DFT results

When RbCuFeF6 [P1] is calculated with r2SCAN+rVV10, the maximum atomic magnetic moment μ_max is 3.95 Bohr magnetons, the magnetic polarization J is 0.00 T and the E(lowest non-FM order) − E(FM) is -54 meV per magnetic atom.
We ran HSE06 hybrid DFT on YAlN2 [P3m1] and found that its computed Eg (direct) is 3.624 eV.
When delafossite copper indium oxide [R-3m] is calculated with DFT (PBE), the atomic volume is 14.5 Å^3/atom. As measured, it has a volume of 13.60 Å³/atom (diffraction).
We ran PET-OMat-S (machine-learned potential) on TaTiMo [P3m1] and found that its bulk modulus is 173 GPa.